First-principles data

intermetallic V2FePt8 (C2/m, monoclinic); r²SCAN; EFG V_zz (V): -1.66 ×10²¹ V/m²; V NQCC (absolute value): 2.08 MHz; maximum vanadium nuclear quadrupole resonance (NQR) frequency: 0.443 MHz; EFG V_zz (Fe): -1.79 ×10²¹ V/m²; iron electric field gradient (EFG) asymmetry parameter: 0.52
Pd (111)/Y2SiO5 (−111) interface; r²SCAN+rVV10; interfacial spacing d: 2.05 Å
tetragonal Pb2ZrTiO6 (100) [perovskite (110)]/cubic Rb2Se (110) interface; r²SCAN+rVV10; ideal work of separation (W_sep): 0.921 J/m2; shortest distance across the interface: 2.71 Å; interface dipole (ID): 1.83 eV
Ta2O5 (tantalum(V) oxide) (Cmmm, orthorhombic); r²SCAN+D3(BJ); volume: 13.7 Å³/atom [experiment: Ta2O5 (Pmmm): volume 12.73 Å³/atom (diffraction)]
Sr2GdO4 (Pbam), at 600 K; r²SCAN; lattice thermal conductivity: 2.7 W/m-K; isotopically pure lattice thermal conductivity: 2.7 W/m-K; lattice thermal conductivity at a grain size of 100 nm: 2.2 W/m-K; lattice thermal diffusivity (D_lat): 1.1 mm²/s; C_V per unit volume: 2.49 MJ/(m³ K); heat-capacity-weighted anharmonic linewidth-to-frequency ratio in percent: 5.0
intermetallic InSn4 (Cmmm, orthorhombic); r²SCAN; worst-axis ρ_0λ: 10.8 ×10⁻¹⁶ Ω m²
Zn4SSe2Te (I-42m); GGA-PBEsol; directionally averaged hole effective mass (harmonic mean): 0.259 m_e; shear modulus (VRH average): 28.78 GPa; Young's modulus E in the Hill approximation: 75.04 GPa; C11: 87.86 GPa; C12: 51.33 GPa
monolayer WSeS stacked on monolayer GaSe; HSE06 with r²SCAN's spin-orbit shift; calculated bandgap of GaSe: 2.983 eV; calculated bandgap of WSeS: 1.904 eV
actinium indium oxide (AcInO3) (Pnma, orthorhombic); HSE; calculated band gap: 3.92 eV
C15 ZrFe2; r²SCAN; maximum on-site magnetic moment: 2.51 μB; saturation magnetic polarisation J_s: 0.93 T; abs((N_↑ − N_↓)/(N_↑ + N_↓)) at E_F: 11 %; energy gain of the FM state over the most stable alternative spin configuration: 150.8 meV per magnetic atom [experiment: ordered moment 1.56 μB (MgCu2 type, for Fe), net moment 1.05 μB/atom (at 4.2 K)]
aluminum vanadium nitride (AlV2N3) (R-3m, rhombohedral); r²SCAN; density: 5.67 g/cm^3; energy relative to the most stable decomposition products: 123 meV/atom; cohesive energy: 5.87 eV atom⁻¹; total DOS at the Fermi energy: 0.04 per eV per atom
Ba6BiSb2Br3 (C2/m, monoclinic); r²SCAN+rVV10; shortest Ba–Sb distance: 3.41 Å; shortest Ba–Bi distance: 3.44 Å; shortest Ba–Br distance: 3.50 Å
Ga5AlP4As2 (Pm, monoclinic), Pb_{Ga} defect (site 3 of 5), doped with 10% lead; HSE; calculated largest gap near E_F: 0.808 eV; calculated ε(lowest unoccupied) − ε(highest occupied): 0.000 eV
radium strontium niobium oxide (RaSr7Nb16O32) (Cm, monoclinic); r²SCANh; calculated band gap: 1.75 eV
ordered Hf0.5Zr0.5C (P-3m1, trigonal), V_{C}^{×} defect (next to 6 Zr), 36-atom simulation cell; HISS; density of states within about 0.4 eV of the Fermi energy: 0.093 states/eV per atom
Cd5MgSSe5 (R3, rhombohedral); r²SCAN; directionally averaged hole effective mass (harmonic mean): 0.348 m_e
monoclinic hafnium dioxide, Ta_{Hf}–C_{O} center; r²SCAN (remark: at or just beyond a band edge in HSE06); (2-/3-) charge transition level above the VBM: 5.09 eV
hafnium titanium zirconium nitride (HfTiZr4N2) (C2/m, monoclinic); r²SCAN; calculated band gap: 0.00 eV
Sc2C (discandium carbide) (P63mc, hexagonal); r²SCAN+D3(BJ); heat of formation: -0.62 eV atom⁻¹
RuP3O9 (P-1), at 600 K; r²SCAN; median mean free path of heat-carrying phonons: 13 nm; median group velocity of heat-carrying phonons: 3.0 km/s; median heat-carrier lifetime: 4.6 ps
lithium calcium bromide (LiCa2Br5) (Cmcm, orthorhombic); r²SCAN; r²SCAN energy gap without spin-orbit interaction: 5.11 eV
hexagonal Laves phase ScRu2; r²SCAN; sum of the elastic compliance constants s11 and s12 at 0 K: 3.80 1/TPa; 0 K compliance matrix element S13: -2.30 1/TPa; 0 K compliance matrix element S33: 6.57 1/TPa
molybdenum silicide (Mo2Si) (I4/mcm, tetragonal); revTPSS; magnetic moment per atom: 0.00 Bohr magnetons per atom
Cs2SiCl6 (Fm-3m, cubic); r²SCAN+rVV10; elastic shear modulus: 8 GPa; E: 21 GPa